compound  symmetry  case  theory  calculated E_g [eV]  observed
CoF6Fr2  Fm-3m  -  HSE06 hybrid DFT  3.71  -
Cl4SrZn  I41/a  -  HSE06 hybrid DFT  5.91  -
C12H16CoN2O6  C2/c  -  HSE06 hybrid DFT  4.09  -
AlGa3N4  Cm  -  GW (G0W0@r2SCAN)  4.09  AlGa3N4 (alloy, P63mc): band gap 3.95 eV (film, 106 nm, 300 K, spectroscopic ellipsometry)
Ba2GdNpO6  Fm-3m  -  HSE06 hybrid DFT  3.05  -
RuBrCl5  C2/c  -  r2SCAN+rVV10  0.77  -
As2Ga4PSb  I-4  uniaxially strained by -1% along [110]  HSE06 hybrid DFT  1.15  -
AmBa2O6Pt  C2/m  -  HSE06 hybrid DFT  2.09  -